DFT results

α-quartz SiO2 (P3121), +0.5% biaxial strain in the (0001) plane by non-SCC DFTB (tight binding) → strain energy 0.152 meV/atom, mean in-plane stress σ$_{∥}$ (positive = tensile) 0.381 GPa
CaC2-type barium acetylide by GW (G0W0 from LDA) → theoretical lowest direct bandgap 4.256 eV
trigonal Bi$_{2}$LaLi$_{3}$ (P$\bar{3}$m1, trigonal) by r²SCAN+rVV10 → ρ 6.60 g cm⁻³, E$_{compound}$ − E$_{competing}$ phases -32 meV/atom, cohesive energy (E$_{coh}$) 3.25 eV per atom
triclinic AuI$_{4}$NaO$_{12}$ (P1, triclinic) by HSE → theoretical smallest direct band-gap energy E$_{g}$,dir 3.63 eV; vs experimental value: band gap 2.6 eV
tetragonal AlAsGa$_{2}$P$_{2}$ (I$\bar{4}$m2, tetragonal) by PET-OMAD-S (machine-learned potential) → bulk modulus K 75 GPa
rhombohedral YOF (R-3m) by TASK → theoretical TASK band gap indirectness (E$_{dir}$ − E$_{g}$) 0.00 eV
rhombohedral CsNaO (R$\bar{3}$m, rhombohedral) by r²SCAN+rVV10 → ρ 4.24 g cm⁻³, cohesive energy (E$_{coh}$) 2.86 eV per atom
tetragonal MnRh$_{2}$Sb (I4/mmm, tetragonal) by r²SCAN → formation enthalpy -0.50 eV per atom
rhombohedral germanium carbide (R$\bar{3}$m, rhombohedral), +3% [1$\bar{1}$00] uniaxial strain by GFN1-xTB (tight binding) → average volume per atom 13.2 Å3/atom
BaCu4Se3 (Cmcm) by GGA-PBEsol → formation enthalpy -0.58 eV per atom
cubic hafnium molybdate (P2$_{1}$3, cubic) by HSE → theoretical electronic band gap 5.00 eV
cubic CuLu (Pm$\bar{3}$m, cubic) by anisotropic Eliashberg theory in PBEsol → T$_{c}$ (aniso. Eliashberg) 0.0 K
CdI2-type tin(IV) selenide, 2D sheet, 5 ML by LDA → cleavage energy 0.21 J m-2
CsCl-type thallium(I) fluoride (Pm$\bar{3}$m, cubic) by HSE → average volume per atom 19.8 Å3/atom; vs experimental value: TlF (Pma2): volume 21.63 Å³/atom (diffraction)
monoclinic LaOSe (P2$_{1}$/c, monoclinic) by r²SCAN+rVV10 → ρ 5.97 g cm⁻³, E$_{compound}$ − E$_{competing}$ phases 92 meV/atom, cohesive energy (E$_{coh}$) 6.07 eV per atom
Ba2TaO3N (Pnma) by r²SCAN → high-frequency dielectric constant ε$_{∞}$ (r2SCAN) 3.81
hexagonal manganese(II) telluride (P6$_{3}$/mmc, hexagonal), P = 6 GPa by GGA-PBEsol → average volume per atom 18.6 Å3/atom; vs experimental value: MnTe (P63/mmc) at ambient pressure: volume 25.08 Å³/atom (diffraction)
rhombohedral Br$_{3}$GeIn (R3c, rhombohedral) by r²SCAN+rVV10 → average volume per atom 33.2 Å3/atom
RbScO2 (P63/mmc) by r²SCAN → large-polaron mass m$_{pol}$ (electrons) 1.114 mₑ, dimensionless Fröhlich parameter α (electrons) 2.47, Fröhlich polaron binding energy for electrons 172.0 meV, Fröhlich coupling constant for holes 5.24, Fröhlich polaron binding energy for holes 376.8 meV, mean longitudinal optical phonon energy ħω_LO 67 meV
monoclinic Au$_{4}$Hf$_{6}$Rh$_{3}$Sn$_{7}$ (C2, monoclinic) by r²SCAN → formation enthalpy -0.60 eV per atom
AuCu3-type ScIn3 (Pm-3m) by GGA-PBE → formation enthalpy -0.31 eV per atom
orthorhombic GaH$_{2}$Na (Pnma, orthorhombic) by r²SCAN → ρ 2.73 g cm⁻³, cohesive energy (E$_{coh}$) 2.36 eV per atom
Ni3CoO4 (R-3m) by derived from harmonic phonons (r²SCAN+U, with PBE+U's Born charges) → harmonic volumetric phonon heat capacity ρc_v at 298 K calculated with r²SCAN+U 3.63 MJ/(m³·K)
monoclinic Fe$_{3}$Li$_{4}$O$_{7}$ (C2/m, monoclinic) by r²SCAN+U → net magnetization 0.86 μ_B/atom
NaCl-type cadmium selenide by r²SCAN+rVV10 → ρ 7.03 g cm⁻³, cohesive energy (E$_{coh}$) 2.68 eV per atom, total DOS at the Fermi energy 0.043 per eV per atom; vs experimental value: CdSe (P63mc): density 5.66 g/cm³, cohesive energy 484 kJ/mol (heats of formation)
orthorhombic MoSi$_{6}$W$_{2}$ (C222, orthorhombic) by rev-vdW-DF2 → formation enthalpy -0.31 eV per atom
cubic IrOsSc$_{2}$ (Fm$\bar{3}$m, cubic) by r²SCAN → net magnetization 0.00 μ_B/atom
NbOS, sheet by LDA → density of states within about 0.2 eV of the Fermi energy 1.192 states/eV per atom
monoclinic Hf$_{2}$Se$_{6}$Zr (C2/m, monoclinic), 2D sheet, 2 ML by PBE+D3(BJ) (remark: doubtful) → cleavage energy 0.54 J m-2
Pb2GaF7 (P-1) by r²SCAN → E$_{compound}$ − E$_{competing}$ phases 12 meV/atom
CaRh2Ge2 (I4/mmm) by GGA-PBEsol → density of states within about 0.2 eV of the Fermi energy 0.319 states/eV per atom, Voigt–Reuss–Hill shear modulus 62.32 GPa, VRH Young's modulus 158.8 GPa, stiffness matrix element C11 200.7 GPa, stiffness matrix element C12 89.60 GPa, stiffness matrix element C13 74.47 GPa
monoclinic BCsSe$_{2}$ (C2/c, monoclinic) by r²SCAN → ρ 4.18 g cm⁻³, E$_{compound}$ − E$_{competing}$ phases 25 meV/atom, cohesive energy (E$_{coh}$) 3.77 eV per atom